First-principles data

IrCuAg (P4/nmm, tetragonal) by DFT (r2SCAN) => energy above the convex hull 77 meV/atom, atomization energy per atom 4.55 eV atom⁻¹, DOS(EF) 0.37 per eV per atom, unrenormalized Sommerfeld coefficient γ0 2.64 mJ/(mol K²), ρ 14.04 g/cc, spin-orbit-corrected formation energy per atom 0.074 eV atom⁻¹
Au (Fm-3m) by DFT-LDA => coefficient of linear expansion at room temperature averaged over the three principal axes 13.45 10⁻⁶/K, overall Grueneisen parameter (T = 300 K) 3.196, molar heat capacity at constant pressure and 300 K 25.62 J/(mol K), third-law entropy at 298.15 K 47.05 J/(mol K); vs experiment: linear thermal expansion coefficient 14.2 10⁻⁶/K (annealed), Grüneisen parameter 3.17 (298 K, heat capacity taken from Debye model, expansion and bulk modulus), heat capacity 25.4 J/(mol K) (298.15 K, evaluated compilation), standard entropy 11.32 cal/(mol K) (298.16 K, calorimetry)
PaSn₄S₇ (Cm, monoclinic) by r2SCAN+rVV10 => energy above the convex hull 67 meV/atom, atomization energy per atom 4.34 eV atom⁻¹, DOS(EF) 0.40 per eV per atom, unrenormalized Sommerfeld coefficient γ0 11.3 mJ/(mol K²), ρ 5.00 g/cc, spin-orbit-corrected formation energy per atom -0.820 eV atom⁻¹
Sc₈FeBi₂ (Immm, orthorhombic) by DFT (r2SCAN) => energy above the convex hull 144 meV/atom, atomization energy per atom 4.01 eV atom⁻¹, DOS(EF) 0.74 per eV per atom, unrenormalized Sommerfeld coefficient γ0 19.4 mJ/(mol K²), ρ 5.61 g/cc, spin-orbit-corrected formation energy per atom -0.215 eV atom⁻¹
Sr₂PdZn₆ (P3̄m1, trigonal) by DFT (r2SCAN) => energy above the convex hull 82 meV/atom, atomization energy per atom 2.12 eV atom⁻¹, DOS(EF) 0.42 per eV per atom, unrenormalized Sommerfeld coefficient γ0 8.91 mJ/(mol K²), ρ 6.27 g/cc
HfTiF₆ (Fm3̄m, cubic) by harmonic phonons (r2SCAN+U, with PBEsol+U's Born charges) => ω_upper/ω_lower of the lowest-lying phonon gap (r2SCAN+U, 1 if none) 1.07, phonon zero-point energy EZP from r2SCAN with a Hubbard U correction 48.0 meV/atom, vibrational entropy at 298 K (r2SCAN+U) 225.6 J/(mol K), CV at 298 K (harmonic, r²SCAN+U) 169.6 J/(mol K)
NbGa2Al (I4/mmm) by DFT (r2SCAN) => energy above the convex hull 51 meV/atom, atomization energy per atom 4.30 eV atom⁻¹, DOS(EF) 0.14 per eV per atom, unrenormalized Sommerfeld coefficient γ0 1.32 mJ/(mol K²), ρ 6.93 g/cc
VNiGe (Pnma, orthorhombic) by PBEsol+DMFT => Sommerfeld constant 8.961 mJ/(mol K²)
Li₃AlSiO₅ (Pna2₁, orthorhombic) by DFT (r2SCAN) => heat capacity at constant volume (50 K) 9 J/(mol K), heat capacity at constant volume (100 K) 43 J/(mol K), heat capacity at constant volume (200 K) 116 J/(mol K), heat capacity at constant volume (298 K) 162 J/(mol K), heat capacity at constant volume (600 K) 219 J/(mol K), heat capacity at constant volume (1000 K) 238 J/(mol K)
Ca₂Ti₇O₁₆ (R3̄, rhombohedral) by DFT (r2SCAN) => heat capacity at constant volume (50 K) 38 J/(mol K), heat capacity at constant volume (100 K) 152 J/(mol K), heat capacity at constant volume (200 K) 352 J/(mol K), heat capacity at constant volume (298 K) 462 J/(mol K), heat capacity at constant volume (600 K) 572 J/(mol K), heat capacity at constant volume (1000 K) 605 J/(mol K)
Y₃Ni₂Rh₄ (P1̄, triclinic) by DFT (r2SCAN) => energy above the convex hull 12 meV/atom, atomization energy per atom 5.49 eV atom⁻¹, DOS(EF) 0.72 per eV per atom, unrenormalized Sommerfeld coefficient γ0 15.21 mJ/(mol K²), ρ 8.78 g/cc
CoRuSi (Pnma, orthorhombic) by DFT (r2SCAN) => energy above the convex hull 101 meV/atom, atomization energy per atom 5.57 eV atom⁻¹, DOS(EF) 0.44 per eV per atom, unrenormalized Sommerfeld coefficient γ0 3.09 mJ/(mol K²), ρ 8.70 g/cc